Computed values

At the r²SCAN+rVV10 level, SrEuBi4 in Amm2 shows an average volume per atom of 32.3 Å^3/atom.
According to DFT (PBEsol), PbMgSeTe in R3m has an average volume per atom of 26.9 Å^3/atom.
At the r2SCAN meta-GGA level, MoWPt4 in C2/m (-1.6% biaxial strain in the (100) plane) shows an average volume per atom of 14.9 Å^3/atom.
At the DFT (PBEsol) level, Zr5Sb4 in P63/mcm shows an average volume per atom of 21.5 Å^3/atom.
According to PET-OMat-S (machine-learned potential), Rb2CuBrCl2I in Amm2 (remark: not the ground state) has an average volume per atom of 37.5 Å^3/atom.
According to r2SCAN meta-GGA, ZrCoGe in Pnma (under uniaxial strain of -1% in the [010] direction) has an average volume per atom of 15.3 Å^3/atom.
At the r2SCAN meta-GGA level, Ba2AgF6 in Cmce shows an average volume per atom of 16.3 Å^3/atom.
In experiments on Cr5Al8 (R3m), the volume is 14.25 Å³/atom (diffraction). According to r2SCAN meta-GGA, Cr5Al8 in R3m has an average volume per atom of 14.9 Å^3/atom.
According to PET-OMAD-S (machine-learned potential), D019 Ti3In in P63/mmc has an average volume per atom of 17.5 Å^3/atom.
According to DFT (PBEsol), ScInAlN3 in P3m1 (under uniaxial strain of -1.2% in the [0001] direction) has an average volume per atom of 13.3 Å^3/atom.
Experimentally, KBe2BO3F2 (R32) has a volume of 11.78 Å³/atom (diffraction). According to DFT (PBEsol), KBe2BO3F2 in R32 (R32 starting configuration) has an average volume per atom of 11.8 Å^3/atom.
According to DFT (PBEsol), PbSiCSn in P3m1 has an average volume per atom of 21.6 Å^3/atom.
At the r2SCAN meta-GGA level, CaAg3Rh4O12 in Im-3 shows an average volume per atom of 10.8 Å^3/atom.
At the r²SCAN+rVV10 level, Na2CeMgSe4 in P2/m shows an average volume per atom of 24.4 Å^3/atom.
According to r2SCAN meta-GGA, La3Si3Sb in P2/m has an average volume per atom of 28.1 Å^3/atom.
According to r²SCAN+rVV10, Fr5PuO6 in C2/m has an average volume per atom of 24.3 Å^3/atom.
According to PET-OMat-S (machine-learned potential), ScCu2Ni2In in P-4m2 has an average volume per atom of 14.2 Å^3/atom.
According to r²SCAN+rVV10, Cs2PdAt6 in Fm-3m has an average volume per atom of 42.3 Å^3/atom.
According to r2SCAN meta-GGA, BaNi2P4 in Immm has an average volume per atom of 17.6 Å^3/atom.
According to DFT (PBEsol), Co8Ag in I4/mmm has an average volume per atom of 11.3 Å^3/atom.
At the r²SCAN+rVV10 level, Nd5CuBi3 in P63/mcm shows an average volume per atom of 28.8 Å^3/atom.
According to r2SCAN meta-GGA, Nb3C in Pmmn has an average volume per atom of 15.3 Å^3/atom.
According to MS-PBEl, TaPd in P4/nmm (under uniaxial strain of -1% in the [100] direction) has an average volume per atom of 16.2 Å^3/atom.
At the r2SCAN meta-GGA level, Ba6Rh5O15 in R32 shows an average volume per atom of 15.0 Å^3/atom.
According to HSE06 hybrid DFT, Ag2BiGaSe4 in I-4 has an average volume per atom of 28.6 Å^3/atom.
At the r²SCAN+rVV10 level, AgNpBr5 in C2/c shows an average volume per atom of 33.1 Å^3/atom.
According to DFT (PBEsol), SrScAgS3 in Cmcm has an average volume per atom of 20.6 Å^3/atom.
According to r²SCAN-L, TiMo3N4 in P-6m2 has an average volume per atom of 10.0 Å^3/atom.
According to r2SCAN meta-GGA, Ta2Ga in P42/mnm has an average volume per atom of 16.7 Å^3/atom.
According to DFT (PBEsol), Ba2SrCdTe4 in P2/m has an average volume per atom of 36.6 Å^3/atom.
According to r2SCAN meta-GGA, ZrRhAu2 in I-4m2 has an average volume per atom of 17.0 Å^3/atom.
At the r²SCANh level, MgSnN2 in Pna21 shows an average volume per atom of 13.8 Å^3/atom.